Calculated properties

[DFT (LDA)] Sc₂AsTe (space group P6₃/mmc, No. 194): volume = 21.4 Å³ per atom
[r²SCAN+rVV10] CuInSiTe₄ (space group I4̄, No. 82): volume = 30.9 Å³ per atom
[r²SCAN+rVV10] AgHg₂PaI₆ (space group P3̄m1, No. 164): volume = 40.1 Å³ per atom
[DFT-r2SCAN] CuAg₅Sn₂ (space group Pm, No. 6), uniaxial [001] strain of -1.5%: volume = 18.0 Å³ per atom
[DFT-PBEsol] ScZn₂ (space group P6/mmm, No. 191): volume = 16.7 Å³ per atom
[r²SCAN+rVV10] In₄IBrCl₂ (space group P2/m, No. 10): volume = 31.1 Å³ per atom
[DFT-PBEsol] Co7Cu (space group Fm-3m): volume = 10.5 Å³ per atom
[DFT-r2SCAN] ZrAl8C7 (space group R-3m): volume = 11.7 Å³ per atom
[DFT-r2SCAN] Si₅CGe₄ (space group I4̄m2, No. 119), at 6 GPa: volume = 17.7 Å³ per atom
[r²SCAN+rVV10] SrSbS₂F (space group P1̄, No. 2): volume = 22.5 Å³ per atom
[MS-PBEl] Mg₂RuGa₃ (space group R3̄m, No. 166): volume = 16.5 Å³ per atom
[r²SCAN+rVV10] Ca₂AsI (space group R3̄m, No. 166): volume = 30.4 Å³ per atom [measured: volume = 31.10 Å³/atom (diffraction)]
[r²SCAN+D4] Cd4Zn2Se3STe2 (space group C2): volume = 27.7 Å³ per atom
[DFT-r2SCAN] Ti₄GaAlC₃ (space group P2/m, No. 10): volume = 12.4 Å³ per atom
[DFT-r2SCAN] La₂IrGe (space group P2₁/m, No. 11): volume = 25.9 Å³ per atom
[DFT-r2SCAN] CaFe₂Al₃ (space group Cmcm, No. 63): volume = 17.6 Å³ per atom
[DFT-PBEsol] MgZn3Se4 (space group P-43m): volume = 23.3 Å³ per atom
[GFN1-xTB (tight binding)] Pt₇Pb (space group Fm3̄m, No. 225), -2% (110) biaxial strain: volume = 17.7 Å³ per atom
[DFT-r2SCAN] Sc₂O₂Te (space group P6₃/mmc, No. 194): volume = 15.9 Å³ per atom
[DFT-PBEsol] Ge₅SnS₅Se (space group Pm, No. 6): volume = 20.5 Å³ per atom
[DFT-r2SCAN] Ba7In4Ge9 (space group Fmm2): volume = 31.3 Å³ per atom
[DFT-PBEsol] wolfram (space group P6/mmm, No. 191): volume = 16.1 Å³ per atom [measured: W (Im-3m): volume = 15.85 Å³/atom (diffraction)]
[r²SCAN+rVV10] PdS₂Cl₆ (space group P1̄, No. 2): volume = 24.9 Å³ per atom
[r²SCAN+rVV10] Cs₂NaNbBr₆ (space group Fm3̄m, No. 225): volume = 33.0 Å³ per atom